First-principles data

Compound & Symmetry & Method & Remark & Result & measured \\
\hline
CuCo$_2$La$_2$ & Immm & DFT-r2SCAN & - & antiferromagnetic transition temperature 491 K; magnetic ordering temperature in the mean-field approximation 980 K; Weiss temperature θ$_W$ 720 K; total magnon bandwidth W$_{mag}$ 842 meV; maximum spin wave speed c$_{max}$ 55 km s⁻¹ & - \\
CaCrC$_2$O$_6$ & P$\bar{1}$ & r2SCAN+U & - & antiferromagnetic transition temperature 2.4 K; magnetic ordering temperature in the mean-field approximation 5.6 K; Weiss temperature θ$_W$ -1.4 K; total magnon bandwidth W$_{mag}$ 0.98 meV; maximum spin wave speed c$_{max}$ 0.41 km s⁻¹; lowest magnon propagation speed 0.07 km s⁻¹ & - \\
CeAc2NiO6 & C2/m & r2SCAN+U & - & antiferromagnetic transition temperature 7.2 K; magnetic ordering temperature in the mean-field approximation 8.6 K; Weiss temperature θ$_W$ 4.0 K; total magnon bandwidth W$_{mag}$ 3.8 meV; maximum spin wave speed c$_{max}$ 0.85 km s⁻¹; lowest magnon propagation speed 0.68 km s⁻¹ & - \\
La4CuNiO8 & C2/m & DFT-r2SCAN & - & antiferromagnetic transition temperature 268 K; magnetic ordering temperature in the mean-field approximation 559 K; Weiss temperature θ$_W$ -343 K; total magnon bandwidth W$_{mag}$ 506 meV; maximum spin wave speed c$_{max}$ 89 km s⁻¹; lowest magnon propagation speed 0.50 km s⁻¹ & - \\
CrRuIrAl & F-43m & DFT-r2SCAN & - & antiferromagnetic transition temperature 35 K; magnetic ordering temperature in the mean-field approximation 96 K; Weiss temperature θ$_W$ -393 K; maximum spin wave speed c$_{max}$ 23 km s⁻¹ & - \\
FeV$_6$Ge & Pm$\bar{3}$ & DFT-r2SCAN & - & antiferromagnetic transition temperature 27 K; magnetic ordering temperature in the mean-field approximation 36 K & - \\
perovskite TcCaO$_3$ & - & DFT-r2SCAN & - & antiferromagnetic transition temperature 558 K; magnetic ordering temperature in the mean-field approximation 755 K; Weiss temperature θ$_W$ -700 K; total magnon bandwidth W$_{mag}$ 158 meV; maximum spin wave speed c$_{max}$ 54 km s⁻¹ & Néel temperature 800 K (roughly, by neutron diffraction) \\
YMnAl5 & P4/mmm & DFT-r2SCAN & With all its spins parallel, the crystal lies 35 meV per spin above this order in r2SCAN, which is far less than in the model. So its spins don't follow the model, and none of these values can be relied on & antiferromagnetic transition temperature 386 K; magnetic ordering temperature in the mean-field approximation 525 K; total magnon bandwidth W$_{mag}$ 199 meV & - \\
Ca2MnAs2 & Cmc21 & DFT-r2SCAN & - & antiferromagnetic transition temperature 105 K; magnetic ordering temperature in the mean-field approximation 341 K; Weiss temperature θ$_W$ -379 K; total magnon bandwidth W$_{mag}$ 37 meV; maximum spin wave speed c$_{max}$ 19 km s⁻¹ & - \\
VNiK$_2$S$_4$ & Fddd & r2SCAN+rVV10 & - & antiferromagnetic transition temperature 46 K; magnetic ordering temperature in the mean-field approximation 61 K; Weiss temperature θ$_W$ -61 K; total magnon bandwidth W$_{mag}$ 40 meV; maximum spin wave speed c$_{max}$ 27 km s⁻¹; lowest magnon propagation speed 16 km s⁻¹ & - \\
Gd3ONSe2 & C2/m & DFT-r2SCAN & - & antiferromagnetic transition temperature 13 K; magnetic ordering temperature in the mean-field approximation 18 K; Weiss temperature θ$_W$ -28 K; total magnon bandwidth W$_{mag}$ 1.6 meV; maximum spin wave speed c$_{max}$ 0.79 km s⁻¹; lowest magnon propagation speed 0.41 km s⁻¹ & - \\
TlPtS2O8 & C2/m, no. 12 & DFT-r2SCAN & - & antiferromagnetic transition temperature 9.2 K; magnetic ordering temperature in the mean-field approximation 27 K; Weiss temperature θ$_W$ -37 K; total magnon bandwidth W$_{mag}$ 16 meV; maximum spin wave speed c$_{max}$ 11 km s⁻¹ & - \\
Tl2FeVF6 & I4/mmm & r2SCAN+U & - & antiferromagnetic transition temperature 26 K; magnetic ordering temperature in the mean-field approximation 37 K; Weiss temperature θ$_W$ 2.9 K; total magnon bandwidth W$_{mag}$ 8.5 meV; maximum spin wave speed c$_{max}$ 1.5 km s⁻¹; lowest magnon propagation speed 1.2 km s⁻¹ & - \\
LiNiF4 & C2/m & r2SCAN+U & - & antiferromagnetic transition temperature 8.1 K; magnetic ordering temperature in the mean-field approximation 19 K; Weiss temperature θ$_W$ -15 K; total magnon bandwidth W$_{mag}$ 11 meV; maximum spin wave speed c$_{max}$ 4.0 km s⁻¹; lowest magnon propagation speed 0.84 km s⁻¹ & - \\
Fe$_2$SrC$_2$ & I4/mmm & DFT-r2SCAN & The state that began with all its spins parallel has moments of quite other sizes, and lies 55 meV per spin above this order in r2SCAN, which is far less than in the model. So its spins don't follow the model, and none of these values can be relied on & antiferromagnetic transition temperature 370 K; magnetic ordering temperature in the mean-field approximation 751 K; total magnon bandwidth W$_{mag}$ 296 meV; maximum spin wave speed c$_{max}$ 92 km s⁻¹; lowest magnon propagation speed 45 km s⁻¹ & - \\
CoVO3 & P-1 & r2SCAN+U & - & antiferromagnetic transition temperature 110 K; magnetic ordering temperature in the mean-field approximation 183 K; Weiss temperature θ$_W$ -0.84 K; total magnon bandwidth W$_{mag}$ 107 meV; maximum spin wave speed c$_{max}$ 8.3 km s⁻¹; lowest magnon propagation speed 4.1 km s⁻¹ & Néel temperature 142 K (triclinic distorted ilmenite), Curie-Weiss temperature -22 K (ilmenite type, triclinic, corrected for atomic diamagnetism, Curie-Weiss fit) \\